[r2SCAN+rVV10] amorphous Sb2Te3 (remark: a learned potential made the glass; its conductivities tend to be high): Cahill-Pohl minimum thermal conductivity at 300 K = 0.22 W/(m K), Cahill-Pohl minimum thermal conductivity at high temperature = 0.23 W/(m K), longitudinal speed of sound = 2.18 km/s, transverse speed of sound = 1.12 km/s
[r2SCAN+D4] ordered Mg0.25Zn0.75Se (No. 215) (remark: doubtful: it includes the strain energy of another functional's geometry): formation energy = -0.99 eV per atom
[r2SCAN with HSE06 band edges] chalcopyrite BeGeP2, Be-site Al (Al_Be), growth conditions giving the lowest defect formation energy (remark: further charges may be stable): formation energy with Fermi level at valence band top (charge +1) = -0.55 eV, formation energy with Fermi level at valence band top (charge 0) = 1.02 eV
[HSE06] ordered GeSe0.8S0.2 (No. 12): computed least direct gap = 0.15 eV, computed band gap with spin-orbit coupling = 0.13 eV, computed least direct gap with spin-orbit coupling = 0.13 eV
[PBEsol] TaGe2 (No. 62): volume = 16.6 Å³ per atom; vs measured: TaGe2 (P6222): volume 15.79 Å³/atom (diffraction)
[r2SCAN] LaMn2GeC (No. 63): elastic constant (C11) = 165 GPa, elastic constant (C12) = 42.8 GPa, elastic constant (C13) = 73.6 GPa, elastic constant (C22) = 162 GPa, elastic constant (C23) = 29.7 GPa, elastic constant (C33) = 172 GPa
[r2SCAN] AgIrO4 (P-1): sizes of spin moments (with spin-orbit coupling, Ir) = 0.42 μB
[PET-OMat-S+D3(BJ) (machine-learned potential)] NaInI4 (No. 82) (remark: without LO-TO splitting): highest zone-center phonon = 182 cm⁻¹
[r2SCAN with HSE06 band edges] Lu2Ti4O11 (No. 15), Ti-on-Lu antisite defect (Ti_Lu) (remark: further charges may be stable): transition level above valence band (+1/0) = 3.81 eV, transition level below conduction band (+1/0) = 0.99 eV, transition level above valence band (0/-1) = 4.06 eV, transition level below conduction band (0/-1) = 0.75 eV, transition level above valence band (-1/-2) = 4.29 eV, transition level below conduction band (-1/-2) = 0.51 eV
[HSE12s] TaNb2Ru3Ni3Cu3 (No. 2): volume = 13.1 Å³ per atom
[r2SCAN] BaHfF6 (Cmme), neutral F vacancy, site 8m at 0 0.07 0.16, F-rich: unrelaxed formation energy = 6.51 eV, change of net moment = 1 μB
[HSE06] cubic perovskite CsPbBr3: volume = 42.4 Å³ per atom; vs measured: volume 40.45 Å³/atom (diffraction)
[r2SCAN with HSE06 band edges] delafossite YCuO2 (R-3m), Cu vacancy, in the growth that favours it most (remark: further charges may be stable): formation energy with Fermi level in mid gap = 0.52 eV
[HSE06 + spin-orbit coupling] YScN2 (P4/mmm): undoped Seebeck coefficient (a, 600 K) = -312 μV/K, undoped Seebeck coefficient (a, 900 K) = -211 μV/K, undoped Seebeck coefficient (c, 600 K) = -294 μV/K, undoped Seebeck coefficient (c, 900 K) = -201 μV/K
[r2SCAN] Ba3Au4Zn2 (No. 12): elastic constant (C11) = 57.9 GPa, elastic constant (C12) = 41.5 GPa, elastic constant (C13) = 33.3 GPa, elastic constant (C22) = 75.2 GPa, elastic constant (C23) = 41.5 GPa, elastic constant (C33) = 62.6 GPa
[PBEsol on HSE06 bands + spin-orbit coupling] InGaSSe (No. 8), under biaxial strain of -2.25% in the (001) plane: electron mobility at 300 K (mean over directions) = 95.91 cm²/(V s), electron mobility at 300 K (in the strained plane, on average) = 105.6 cm²/(V s), electron mobility at 300 K (normal to the strained plane) = 76.49 cm²/(V s), hole mobility at 300 K (mean over directions) = 58.68 cm²/(V s), hole mobility at 300 K (in the strained plane, on average) = 76.20 cm²/(V s), hole mobility at 300 K (normal to the strained plane) = 23.63 cm²/(V s)
[r2SCAN+rVV10] perovskite YScO3(110) covered by hexagonal Zr(0001): shortest distance across = 2.07 Å, interface dipole = 1.24 eV
[r2SCAN+U] Ca3Mn2O7 (No. 36): distance to the next valence band of its spin = 0.00 eV
[r2SCAN+rVV10] SrPuBr6 (No. 148): computed band gap = 0.88 eV
[r2SCAN] Sr2Sn3 (Immm): interband ε2 (3 eV) = 11, interband ε2 (5 eV) = 5.0
[r2SCAN+rVV10] TcC3O3Cl (No. 217): energy above hull = 131 meV/atom, cohesive energy = 5.86 eV/atom, density = 2.79 g/cm³
[r2SCAN+U] Co2(AsO4)Cl (P21/m), at 300 K: lattice thermal conductivity (a) = 4.6 W/(m K), lattice thermal conductivity (b) = 4.9 W/(m K), lattice thermal conductivity (c) = 2.8 W/(m K)
[r2SCAN] SrAuZn2In (No. 44): states at Fermi level with spin-orbit coupling = 0.49 per eV per atom
[PBEsol] LaTiNbO6 (P-31c): bulk modulus = 146 GPa